DFT results

r2SCAN run on Cs2AuBrF8 [Immm] finished: distance to the convex hull = 0.0 meV atom⁻¹, cohesive energy Ec = 2.96 eV atom⁻¹, density = 5.04 g/cm3, ΔHf (incl. SOC) = -1.870 eV atom⁻¹
r²SCAN+U run on MgNiO3 [R-3] finished: distance to the convex hull = 78 meV atom⁻¹, density = 4.68 g/cm3
r2SCAN run on Fr3Rb2IO6 [C2/m] finished: distance to the convex hull = 4 meV atom⁻¹, density = 6.62 g/cm3, ΔHf (incl. SOC) = -1.231 eV atom⁻¹
r2SCAN run on CuAuSe2S2 [P2_1/m] finished: distance to the convex hull = 49 meV atom⁻¹, cohesive energy Ec = 3.14 eV atom⁻¹, density = 6.27 g/cm3, ΔHf (incl. SOC) = -0.097 eV atom⁻¹
r2SCAN run on SrCPH6I3 [Pm] finished: distance to the convex hull = 1 meV atom⁻¹, cohesive energy Ec = 3.19 eV atom⁻¹, density = 3.09 g/cm3, ΔHf (incl. SOC) = -0.633 eV atom⁻¹
r²SCAN+U run on Rb3U2O5F2 [Cmcm] finished: distance to the convex hull = 45 meV atom⁻¹, density = 6.33 g/cm3
r2SCAN run on ZnTa2N4 [Fd-3m] finished: distance to the convex hull = 30 meV atom⁻¹, cohesive energy Ec = 6.21 eV atom⁻¹, density = 9.66 g/cm3, ΔHf (incl. SOC) = -0.990 eV atom⁻¹
r²SCAN+rVV10 run on Ag2WS4 [I-42m] finished: distance to the convex hull = 106 meV atom⁻¹, cohesive energy Ec = 4.21 eV atom⁻¹, density = 5.23 g/cm3, ΔHf (incl. SOC) = -0.334 eV atom⁻¹
r2SCAN run on YbAgMo2O8 [I-4] finished: distance to the convex hull = 0.0 meV atom⁻¹, cohesive energy Ec = 5.47 eV atom⁻¹, density = 6.61 g/cm3, ΔHf (incl. SOC) = -2.238 eV atom⁻¹
r²SCAN+U run on SrCoO3 [R-3m] (remark: One compound that might be among its lowest competing phases, Sr5Co4O12 (from the Materials Project, space group P-3c1, with 126 atoms in its primitive cell), went uncalculated, so the energy above the hull may be too low) finished: distance to the convex hull = 86 meV atom⁻¹
r²SCAN+rVV10 run on DyPSe3S [P-1] (remark: 4f levels left out) finished: distance to the convex hull = 12 meV atom⁻¹, density = 4.84 g/cm3
r2SCAN run on HfGeO4 [I4_1/amd] finished: distance to the convex hull = 20 meV atom⁻¹, cohesive energy Ec = 6.41 eV atom⁻¹, density = 7.52 g/cm3, ΔHf (incl. SOC) = -2.804 eV atom⁻¹